First-principles data

formula; symmetry; case; method; result; experimental value
CuK2P; Cmcm, #63; -; PBEsol; "lowest zone-centre optic mode frequency (negative when imaginary) 75.66 cm^-1; mean coefficient of linear thermal expansion at T = 300 K 29.10 ×10⁻⁶ K⁻¹; thermodynamic Grüneisen parameter γth at 300 K 1.403; Cp at 300 K 98.40 J/(mol K); entropy at 298.15 K 155.00 J/(mol K)"; -
delafossite CuInO2; R-3m; -; PBEsol; "lowest zone-centre optic mode frequency (negative when imaginary) 125.0 cm^-1; mean coefficient of linear thermal expansion at T = 300 K 4.222 ×10⁻⁶ K⁻¹; CTE perpendicular to c at 300 K 5.193 ×10⁻⁶ K⁻¹; linear thermal expansion coefficient parallel to the c axis at 300 K 2.281 ×10⁻⁶ K⁻¹; thermodynamic Grüneisen parameter γth at 300 K 0.654; Cp at 300 K 80.88 J/(mol K)"; -
FeSi-type AlPt; -; external pressure of 2.5 GPa; PET-OMAD-S (machine-learned potential); "lowest zone-centre optic mode frequency (negative when imaginary) 93.65 cm^-1; mean coefficient of linear thermal expansion at T = 300 K 9.843 ×10⁻⁶ K⁻¹; thermodynamic Grüneisen parameter γth at 300 K 2.180; Cp at 300 K 46.26 J/(mol K); entropy at 298.15 K 61.62 J/(mol K)"; -
Ru2P; Fm-3m; -; PBE; "lowest zone-centre optic mode frequency (negative when imaginary) 196.9 cm^-1; mean coefficient of linear thermal expansion at T = 300 K 7.686 ×10⁻⁶ K⁻¹; thermodynamic Grüneisen parameter γth at 300 K 2.085; Cp at 300 K 71.40 J/(mol K); entropy at 298.15 K 90.63 J/(mol K)"; -
L21-AlNi2Ti; -; -; PBEsol; "lowest zone-centre optic mode frequency (negative when imaginary) 117.5 cm^-1; mean coefficient of linear thermal expansion at T = 300 K 10.85 ×10⁻⁶ K⁻¹; thermodynamic Grüneisen parameter γth at 300 K 1.872; Cp at 300 K 94.88 J/(mol K); entropy at 298.15 K 116.44 J/(mol K)"; -
ClNSr2; R-3m, #166; -; PBEsol; "lowest zone-centre optic mode frequency (negative when imaginary) 108.6 cm^-1; mean coefficient of linear thermal expansion at T = 300 K 16.25 ×10⁻⁶ K⁻¹; CTE perpendicular to c at 300 K 14.65 ×10⁻⁶ K⁻¹; linear thermal expansion coefficient parallel to the c axis at 300 K 19.45 ×10⁻⁶ K⁻¹; thermodynamic Grüneisen parameter γth at 300 K 1.515; Cp at 300 K 94.64 J/(mol K)"; -
half-Heusler CoNbSb; F-43m, #216; -; PBEsol; "lowest zone-centre optic mode frequency (negative when imaginary) 198.9 cm^-1; mean coefficient of linear thermal expansion at T = 300 K 8.552 ×10⁻⁶ K⁻¹; thermodynamic Grüneisen parameter γth at 300 K 1.882; Cp at 300 K 74.58 J/(mol K); entropy at 298.15 K 104.67 J/(mol K)"; -
LiNbO3-type LiO3Os; R3c, #161; -; PBEsol; "lowest zone-centre optic mode frequency (negative when imaginary) 173.1 cm^-1; mean coefficient of linear thermal expansion at T = 300 K 9.189 ×10⁻⁶ K⁻¹; thermodynamic Grüneisen parameter γth at 300 K 1.447; Cp at 300 K 96.90 J/(mol K); entropy at 298.15 K 87.95 J/(mol K)"; -
GaN3ScY; P3m1, #156; -; PET-OMAD-S (machine-learned potential); "lowest zone-centre optic mode frequency (negative when imaginary) 93.81 cm^-1; mean coefficient of linear thermal expansion at T = 300 K 11.07 ×10⁻⁶ K⁻¹; CTE perpendicular to c at 300 K 11.01 ×10⁻⁶ K⁻¹; linear thermal expansion coefficient parallel to the c axis at 300 K 11.20 ×10⁻⁶ K⁻¹; thermodynamic Grüneisen parameter γth at 300 K 2.160; Cp at 300 K 122.64 J/(mol K)"; -
NiAs-type PtSn; P63/mmc; at 2 GPa; PET-OMAD-S (machine-learned potential); "lowest zone-centre optic mode frequency (negative when imaginary) 83.18 cm^-1; mean coefficient of linear thermal expansion at T = 300 K 9.672 ×10⁻⁶ K⁻¹; CTE perpendicular to c at 300 K 12.52 ×10⁻⁶ K⁻¹; linear thermal expansion coefficient parallel to the c axis at 300 K 3.980 ×10⁻⁶ K⁻¹; thermodynamic Grüneisen parameter γth at 300 K 2.044; Cp at 300 K 49.18 J/(mol K)"; PtSn (P63/mmc) at ambient pressure: heat capacity = 50.2 J/(mol K) (298.15 K)
BaP2Zn2; I4/mmm, #139; -; PET-OMAD-S (machine-learned potential); "lowest zone-centre optic mode frequency (negative when imaginary) 77.51 cm^-1; mean coefficient of linear thermal expansion at T = 300 K 17.84 ×10⁻⁶ K⁻¹; thermodynamic Grüneisen parameter γth at 300 K 1.645; Cp at 300 K 120.20 J/(mol K); entropy at 298.15 K 176.20 J/(mol K)"; -
CsAu3Se2; P-3m1; -; PBEsol; "lowest zone-centre optic mode frequency (negative when imaginary) 36.82 cm^-1; mean coefficient of linear thermal expansion at T = 300 K 38.14 ×10⁻⁶ K⁻¹; thermodynamic Grüneisen parameter γth at 300 K 0.966; Cp at 300 K 150.30 J/(mol K); entropy at 298.15 K 316.56 J/(mol K)"; -
Cu2LuSi2; I4/mmm, #139; -; PBEsol; "lowest zone-centre optic mode frequency (negative when imaginary) 118.7 cm^-1; mean coefficient of linear thermal expansion at T = 300 K 11.13 ×10⁻⁶ K⁻¹; thermodynamic Grüneisen parameter γth at 300 K 1.729; Cp at 300 K 114.50 J/(mol K); entropy at 298.15 K 146.95 J/(mol K)"; -
2H-AgGaO2; P63/mmc, #194; -; PBEsol; "lowest zone-centre optic mode frequency (negative when imaginary) 39.61 cm^-1; mean coefficient of linear thermal expansion at T = 300 K 8.022 ×10⁻⁶ K⁻¹; CTE perpendicular to c at 300 K 10.22 ×10⁻⁶ K⁻¹; linear thermal expansion coefficient parallel to the c axis at 300 K 3.629 ×10⁻⁶ K⁻¹; thermodynamic Grüneisen parameter γth at 300 K 1.310; Cp at 300 K 80.64 J/(mol K)"; -
SiSr2; Pnma, #62; -; PBEsol; "lowest zone-centre optic mode frequency (negative when imaginary) 61.76 cm^-1; mean coefficient of linear thermal expansion at T = 300 K 16.50 ×10⁻⁶ K⁻¹; thermodynamic Grüneisen parameter γth at 300 K 1.195; Cp at 300 K 73.44 J/(mol K); entropy at 298.15 K 121.92 J/(mol K)"; -
Ba2BrCuO2; R-3m, #166; -; PET-OMAD-S (machine-learned potential); "lowest zone-centre optic mode frequency (negative when imaginary) 40.61 cm^-1; mean coefficient of linear thermal expansion at T = 300 K 12.58 ×10⁻⁶ K⁻¹; thermodynamic Grüneisen parameter γth at 300 K 1.110; Cp at 300 K 136.74 J/(mol K); entropy at 298.15 K 220.20 J/(mol K)"; -
half-Heusler AuMgSn; -; -; PBEsol; "lowest zone-centre optic mode frequency (negative when imaginary) 132.9 cm^-1; mean coefficient of linear thermal expansion at T = 300 K 14.05 ×10⁻⁶ K⁻¹; thermodynamic Grüneisen parameter γth at 300 K 1.803; Cp at 300 K 74.07 J/(mol K); entropy at 298.15 K 117.45 J/(mol K)"; -
alpha-Zr; P63/mmc; at 1.5 GPa; PBEsol; "lowest zone-centre optic mode frequency (negative when imaginary) 66.00 cm^-1; mean coefficient of linear thermal expansion at T = 300 K 4.788 ×10⁻⁶ K⁻¹; thermodynamic Grüneisen parameter γth at 300 K 0.794; Cp at 300 K 24.95 J/(mol K); entropy at 298.15 K 40.62 J/(mol K)"; "Zr (P63/mmc) at ambient pressure: Grüneisen parameter = 0.771; Zr (hcp, P63/mmc) at ambient pressure: linear thermal expansion coefficient = 5.9 10⁻⁶/K (293 to 313 K), standard entropy = 38.9 J/(mol K) (298 K); Zr (α, P63/mmc) at ambient pressure: heat capacity = 25.2 J/(mol K) (300 K)"
MgSiS3; R-3; -; PBEsol; "lowest zone-centre optic mode frequency (negative when imaginary) 151.2 cm^-1; average high-frequency dielectric constant 7.397; mean coefficient of linear thermal expansion at T = 300 K 9.820 ×10⁻⁶ K⁻¹; thermodynamic Grüneisen parameter γth at 300 K 1.232; Cp at 300 K 108.50 J/(mol K); entropy at 298.15 K 111.65 J/(mol K)"; -
half-Heusler LuPtSb; F-43m, #216; -; PBEsol; "lowest zone-centre optic mode frequency (negative when imaginary) 140.1 cm^-1; mean coefficient of linear thermal expansion at T = 300 K 9.214 ×10⁻⁶ K⁻¹; thermodynamic Grüneisen parameter γth at 300 K 1.789; Cp at 300 K 73.68 J/(mol K); entropy at 298.15 K 120.69 J/(mol K)"; -
CaH2; Fm-3m, #225; -; LDA; "lowest zone-centre optic mode frequency (negative when imaginary) 729.8 cm^-1; mean coefficient of linear thermal expansion at T = 300 K 10.98 ×10⁻⁶ K⁻¹; thermodynamic Grüneisen parameter γth at 300 K 0.991; Cp at 300 K 38.10 J/(mol K); entropy at 298.15 K 35.04 J/(mol K)"; CaH2 (Pnma): heat capacity = 41 J/(mol K) (single crystal, 298 K), standard entropy = 41 J/(mol K) (298 K)
antifluorite Mg2Si; -; -; PBE; "lowest zone-centre optic mode frequency (negative when imaginary) 255.7 cm^-1; mean coefficient of linear thermal expansion at T = 300 K 14.72 ×10⁻⁶ K⁻¹; thermodynamic Grüneisen parameter γth at 300 K 1.368; Cp at 300 K 68.94 J/(mol K); entropy at 298.15 K 77.70 J/(mol K)"; linear thermal expansion coefficient = 14.8 10⁻⁶/K (CaF2 type), Grüneisen parameter = 1.32 (high-temperature value, thermal expansion), heat capacity = 68.01 J/(mol K) (300 K), standard entropy = 18 cal/(mol K) (298 K)
CdSe2TeZn2; P3m1, #156; -; PET-OMAD-S (machine-learned potential); "lowest zone-centre optic mode frequency (negative when imaginary) 33.13 cm^-1; mean coefficient of linear thermal expansion at T = 300 K 6.811 ×10⁻⁶ K⁻¹; CTE perpendicular to c at 300 K 6.164 ×10⁻⁶ K⁻¹; linear thermal expansion coefficient parallel to the c axis at 300 K 8.105 ×10⁻⁶ K⁻¹; thermodynamic Grüneisen parameter γth at 300 K 0.708; Cp at 300 K 144.30 J/(mol K)"; -
Heusler Cu2InSc; Fm-3m, #225; -; PBEsol; "lowest zone-centre optic mode frequency (negative when imaginary) 121.1 cm^-1; mean coefficient of linear thermal expansion at T = 300 K 14.14 ×10⁻⁶ K⁻¹; thermodynamic Grüneisen parameter γth at 300 K 1.905; Cp at 300 K 98.40 J/(mol K); entropy at 298.15 K 145.40 J/(mol K)"; -